Computed values

Compound, Symmetry, System, expt., Functional, Volume [Å³/atom]
C10H14O4Ni, P-1, -, -, rVV10, 8.7
Sc2PBi, P63/mmc, +1.5% biaxial strain in the (11-20) plane, -, DFT (r2SCAN), 22.9
TiPd2Pt, Amm2, -, -, DFT (r2SCAN), 14.9
BaCa3Te4, P4/mmm, at p = 2 GPa, -, r2SCAN+SOC, 34.0
Sn3SeTe2, P3m1, -, -, hybrid DFT (HSE06), 30.8
Pd3In, Immm, -, -, hybrid DFT (HSE06), 16.0
MgAl2Se4, P-42m, -, -, PET-OMAD-S (machine-learned potential), 24.8
Sc3Ga2Al3P8, Cmm2, "(001) biaxial strain, ε = -0.8%", -, PET-MAD-S 1.6 (machine-learned potential), 22.4
Sc3CuAl3, Imm2, -, -, DFT (r2SCAN), 18.8
K2CuVSe4, Fddd, -, "volume = 27.39 Å³/atom (293 K, diffraction)", r2SCAN+rVV10, 26.9
La6InGa5, Immm, -, -, DFT (r2SCAN), 27.6
Rh5Zn4Si, P4/mmm, -, -, DFT (r2SCAN), 13.1